Calculated properties

At the a dielectric-dependent hybrid + SOC level, SrZr0.5Hf0.5O3/PbHfO3 on SrZr0.5Hf0.5O3(001) (remark: this method failed a lab check: barrier for electrons) shows a band offset CBM(PbHfO3) − CBM(SrZr0.5Hf0.5O3) of -1.309 eV.
According to r²SCAN+U, La2ZnVO6 (P21/c) has a ∂E_g/∂p of -8.8 meV/GPa, a calculated volume deformation potential of the band gap a_V of 1.41 eV, a calculated V(∂E_g^dir/∂V) of 1.46 eV, a log-log slope of magnetic moment versus volume of 0.43 and a bulk modulus B of 161 GPa.
At the r²SCAN level, LaOsSi3 (I4mm) shows an elastic shear modulus of 69.4 GPa, a Young's modulus of elasticity of 175 GPa, a Poisson ratio of 0.26, a mass per unit volume of 7.48 g cm⁻³, a bulk modulus B of 123 GPa and an elastic anisotropy (universal index) of 0.02.
At the r²SCAN+rVV10 level, BiInSe3 (Cmc21) shows a ∂E_g/∂p of -177 meV/GPa, a calculated volume deformation potential of the band gap a_V of 4.34 eV and a bulk modulus B of 24.6 GPa.
According to HSE, C substituting for N in ThNF (R-3m) has a (+/0) donor level above the valence band of 0.36 eV, a (+/0) donor level below the conduction band of 2.93 eV, a (0/-) acceptor level above the valence band of 0.76 eV and a (0/-) acceptor level below the conduction band of 2.53 eV.
According to r²SCAN+D3(BJ), Se4O9 (R-3) (-2% biaxial strain in the (0001) plane) has a unit-cell edge length a of 8.805 Å, a lattice constant c of 14.14 Å, a mass per unit volume of 4.825 g cm⁻³, an avg. NN distance r_NN of 1.731 Å, a smallest first-neighbour distance of selenium of 1.685 Å and a maximum distance from Se to its first-shell neighbors of 1.862 Å.
At the r²SCAN+rVV10 level, non-crystalline Zn0.8W0.2O1.4 (remark: a learned potential made the glass; this method failed its lab check; its conductivities tend to be low) shows a thermal conductivity (Allen-Feldman, 100 K) of 0.387 W m-1 K-1, a thermal conductivity (Allen-Feldman, 150 K) of 0.483 W m-1 K-1, a thermal conductivity (Allen-Feldman, 200 K) of 0.546 W m-1 K-1, a thermal conductivity (Allen-Feldman, 250 K) of 0.588 W m-1 K-1, a thermal conductivity (Allen-Feldman, 400 K) of 0.655 W m-1 K-1 and a thermal conductivity (Allen-Feldman, 500 K) of 0.676 W m-1 K-1.
At the G₀W₀@r²SCAN level, CoO(OH) (R3m) shows a G0W0-corrected r2SCAN minimum direct band gap of 2.77 eV and a r2SCAN-based G0W0 direct–fundamental gap difference of 0.11 eV.
According to r²SCAN+U+rVV10, CsTl2CuCl5 (I422) has an average spin moment m_s per Cu site including the moments it induces of 1 μ_B.
According to HSE, a Pb self-interstitial in rock-salt PbSe (remark: further charges may be stable) has a (2+/+) double donor level above the valence band of 0.72 eV, a (2+/+) double donor level below the conduction band of 0.00 eV, a (+/0) donor level above the valence band of 0.72 eV and a (+/0) donor level below the conduction band of 0.00 eV.
According to r²SCAN, Cs2Tl3AgF12 (R-3m) has a formation energy of -2.15 eV per atom.
According to r²SCAN with HSE06 band edges, Rh2Sn on AlGaAs2(001) (remark: this method failed its lab check) has an E_c − E_F at the interface of 1.03 eV and an E_F − E_v at the interface of 0.71 eV.
According to r²SCAN, ScGeSi (Cmcm) has an elastic shear modulus of 67.6 GPa, a Young's modulus of elasticity of 162 GPa, a Poisson ratio of 0.20, a mass per unit volume of 4.56 g cm⁻³, a bulk modulus B of 86.5 GPa and an elastic anisotropy (universal index) of 0.58.
At the r²SCAN level, Ba2ScO4 (I4/mmm) shows an average QTAIM charge of Ba of 1.55 e, an average QTAIM charge of Sc of 2.05 e and an average QTAIM charge of O of -1.29 e.
At the PBEsol+DMFT level, a sheet of InRhF6 (C2/m) (1 layer) shows a maximum dynamically screened moment of a d shell in the paramagnetic state of 0.051 μ_B and a largest instantaneous d-electron local moment of 0.784 μ_B.
According to r²SCAN with hybrid band edges, an amorphous Nb2Sr2O7/4H-SiC gate stack (remark: a learned potential made the glass; this method failed a lab check: barrier for electrons) has a conduction band discontinuity (Nb2Sr2O7 relative to 4H-SiC) of -0.197 eV.
According to OFR2, Co3Ni (R-3m) (-3% biaxial strain in the (0001) plane) has an electronic DOS in a window of about ±0.2 eV centered on the Fermi energy of 0.920 states/eV per atom, an average Fermi velocity of 3.514 10⁵ m/s, a spin polarization near the Fermi level of -69.41 % and a largest atomic spin magnetic moment of 1.661 μ_B.
According to r²SCAN+U, LiMn2SbO6 (R3) has a saturation magnetization of 0.86 T.
At the DFT-LDA level, the (101) surface of orthorhombic PtSi (Pnma) shows a vacuum work function of 5.27 eV. Experimentally, PtSi (Pnma) has a work function of 5.4 eV (300 K).
At the r²SCAN level, Na2Ga2Se3Te (C2) (on the lattice of Ag2Ga2Se3Te) shows a frequency of the lowest Γ-point optical mode (negative values denote imaginary frequencies) of 32.67 1/cm.
At the r²SCAN0 level, Al6C3N2 (R-3m) (+1% uniaxial strain along [1-100]) (remark: doubtful: the step to a band edge, which was taken from another method's bands, may not hold here) shows a calculated energy gap of 1.13 eV.
At the r²SCAN+rVV10 level, Y7RhBr12 (R-3) shows an elastic shear modulus of 13.2 GPa, a Young's modulus of elasticity of 32.2 GPa, a Poisson ratio of 0.22, a mass per unit volume of 4.55 g cm⁻³, a bulk modulus B of 18.0 GPa and an elastic anisotropy (universal index) of 1.5.
According to r²SCAN+rVV10, Au3HfTe4 (P-43m) has an interband contribution to ε_2 at 3 eV of 9.7 and an interband contribution to ε_2 at 5 eV of 7.3.
At the r²SCAN level, perovskite NdGaO3 shows a phonon cut-off frequency ν_max of 695 1/cm, a DOS-weighted average phonon frequency ω_av of 328 1/cm, an equivalent Debye temperature for the first phonon frequency moment of 629 K, a width of the widest forbidden frequency range between phonon bands of 25 1/cm, a zero-point energy correction of 61.0 meV atom⁻¹ and a constant-volume specific heat (Cv, 298 K) of 0.379 kJ/(kg K). In experiments on it, the Debye temperature is 514.2 K (77 K, from elastic constants, ultrasonic elastic constants).